Simulation summary

Task: estimate the r²SCAN+rVV10 result for AuAlSe2 (P42/m) (temperature: 300 K).
Answer: frequency below which heat is carried in 100 nm grains (50%) 41 cm-1 and frequency below which heat is carried in 100 nm grains (90%) 189 cm-1

Task: estimate the r²SCAN with HSE06 band edges result for a N dopant on an O site in strontium yttrium oxide (Fd-3m).
Answer: zero phonon line (electron capture at charge 0) 3.01 eV, mean phonon energy (electron capture at charge 0) 45 meV and emission peak if radiative (electron capture at charge 0) 1.95 eV

Q: What does GW (G0W0@r²SCAN) give for Bi4V2O11 (Cm)?
A: The computed least direct gap is 4.23 eV, the quasiparticle weight at valence top is 0.76, the quasiparticle weight at conduction bottom is 0.74, the computed band gap with spin-orbit coupling is 3.97 eV and the computed least direct gap with spin-orbit coupling is 4.04 eV.

Task: estimate the SevenNet-l3i5 (machine-learned potential) result for Hf4ZrSnN8 (Amm2) (-2.4% uniaxial deformation along [010]).
Answer: energy relative to the unstrained cell 9.962 meV/atom and uniaxial stress, positive in tension -11.05 GPa

Q: What does r2SCAN meta-GGA give for Ni9RhPt2 (P4/mmm)?
A: The bulk modulus is 222 GPa.

Q: What does r2SCAN meta-GGA give for Zr2Co2Ir2ZnIn (P-4m2)?
A: The wavelength (dip in reflectance) is 410 nm and the reflectance (dip in reflectance) is 44 %.

Task: estimate the HSE06 hybrid DFT result for C2H6PONSCl2 (P-1).
Answer: computed least direct gap 5.34 eV and computed band gap with spin-orbit coupling 5.15 eV

Q: What does r²SCAN+rVV10 give for TiP2Se6 (R3)?
A: The shear modulus is 13.7 GPa, the Young's modulus is 33.4 GPa, the Poisson ratio is 0.22, the density is 4.19 g/cm³, the hydrostatic bulk modulus is 17.3 GPa and the universal anisotropy index is 2.2.

Task: estimate the WC result for CuRh3 (I4/mmm) (in the IrRh3 lattice).
Answer: density of states within about 0.2 eV of the Fermi level 1.275 states/eV per atom and mean Fermi velocity 2.948 10⁵ m/s

Q: What does r2SCAN meta-GGA give for YFeNi2 (R-3m)?
A: The magnetic moment is 0.82 μB/atom.

Task: estimate the r²SCAN+rVV10 with HSE06 band edges result for a fcc Co(100) contact on MnSe(100) (remark: this method failed a lab check: a barrier's change between two metals on one substrate).
Answer: electron barrier 1.07 eV and hole barrier 1.13 eV

Q: What does r²SCAN+rVV10 give for amorphous Zn74Sn14W7In5 oxide (remark: a learned potential made the glass)?
A: The density is 6.117 g/cm³, the Young's modulus is 97.613 GPa, the mean coordination of the cations is 4.624, the mean bond length is 1.999 Å and the formation energy is -1.695 eV/atom.

Q: What does r²SCAN+SOC give for p-type carriers in monoclinic aluminum niobate (remark: The holes are so heavy that they may hop rather than move in bands, which the calculation assumes)?
A: The Seebeck coefficient at 600 K (doping 1e+18 per cm³) is 853 μV/K, the Seebeck coefficient at 600 K (doping 1e+19 per cm³) is 654 μV/K, the Seebeck coefficient at 600 K (doping 1e+20 per cm³) is 456 μV/K and the Seebeck coefficient at 600 K (doping 1e+21 per cm³) is 260 μV/K.

Q: What does r2SCAN meta-GGA give for LaAuO3 (Pbcm)?
A: The field gradient Vzz (La) is -5.15 ×10²¹ V/m², the field gradient's asymmetry (La) is 0.80, the quadrupole coupling size (La) is 25.7 MHz and the highest NQR line (La) is 5.13 MHz.

Task: estimate the r2SCAN meta-GGA result for SrZn2O3 (Immm).
Answer: volume 12.3 Å³/atom

Task: estimate the r²SCAN+rVV10 result for niobium pentoxide (C2/m) (-0.8% uniaxial deformation along [100]) (remark: doubtful: it relaxed to a cell whose proportions differ from the given one's by over 8%).
Answer: volume 16.3 Å³/atom
When unstrained Nb2O5 (C2/m) is measured, the volume is 14.64 Å³/atom (diffraction).

Q: What does PBE0 give for Sr on Zr's site next to Ta on Zr's site in monoclinic ZrO2 (P21/c) (remark: the host may rearrange around Sr_Zr–Ta_Zr(+1))?
A: The transition level above valence band (+1/-1) is 1.45 eV.

Task: estimate the r²SCAN+rVV10 result for Ba2ZnBi2 (Ibam).
Answer: density 6.76 g/cm³, energy above competing phases -35 meV/atom and cohesive energy 3.18 eV/atom

Task: estimate the r2SCAN meta-GGA result for LiY2IrO6 (P21/c).
Answer: electron mass (at 7° from the normal to the ab plane) 3.1 m_e, electron mass (at 7° from a) 12 m_e and electron mass (along b) 23 m_e

Q: What does r2SCAN meta-GGA give for CrCoRuGe (F-43m)?
A: The site moments (Cr) is 2.11 μB, the site moments (Co) is 1.20 μB, the site moments (Ru) is -0.18 μB and the site moments (Ge) is -0.04 μB.

Task: estimate the SOGGA result for TaNbAl (I4mm).
Answer: volume 16.9 Å³/atom

Q: What does r²SCAN+rVV10 give for Cs4EuSn3Se9 (R3)?
A: The nearest neighbours (Sn–Se) is 2.50 Å, the nearest neighbours (Eu–Se) is 3.04 Å and the nearest neighbours (Cs–Se) is 3.67 Å.

Task: estimate the r2SCAN meta-GGA result for Ba2Ni3N2 (Aea2).
Answer: density 5.90 g/cm³

Q: What does r2SCAN meta-GGA give for C14 TaFe2?
A: The permittivity at 633 nm (ε1) is 5.1 and the permittivity at 633 nm (ε2) is 33.

Task: estimate the HSE06 hybrid DFT result for AgAlGeSe2S2 (C2).
Answer: electron effective mass 0.25 m_e

Q: What does r2SCAN meta-GGA give for MgScTi (P3m1)?
A: The resistivity times mean free path, ρλ (in the basal plane) is 17.80 10⁻¹⁶ Ω m² and the resistivity times mean free path, ρλ (along c) is 59.41 10⁻¹⁶ Ω m².

Task: estimate the r²SCAN+U+rVV10 result for CsTlV2Br8 (R-3).
Answer: energy above hull 86 meV/atom, density 4.20 g/cm³ and formation energy with spin-orbit coupling -1.130 eV/atom

Q: What does r2SCAN meta-GGA give for CaPt5B2 (Immm)?
A: The resistivity times mean free path along worst axis is 19.1 ×10⁻¹⁶ Ω m².

Q: What does DFT (PBEsol) give for NiPd5Tl2H2 (P4/mmm)?
A: The density is 12.84 g/cm³, the energy above competing phases is 31 meV/atom and the states at Fermi level is 0.11 per eV per atom.

Q: What does HSE06 hybrid DFT give for ordered Co3Ge0.5Si0.5 (P4/mmm)?
A: The computed gap of one spin is 0.92 eV.

Q: What does r²SCAN+rVV10 give for La2ScSb2 (P4/mbm)?
A: The plasma frequency is 1.98 eV, the rms Fermi velocity is 2.27 ×10⁵ m/s, the resistivity times mean free path is 34.5 ×10⁻¹⁶ Ω m², the lowest plasma frequency is 1.73 eV, the highest plasma frequency is 2.09 eV and the resistivity times mean free path along best axis is 32.2 ×10⁻¹⁶ Ω m².

Task: estimate the HSE06 hybrid DFT result for ordered TiTa0.5Nb0.5Ru2 (P4/mmm).
Answer: formation energy -0.71 eV/atom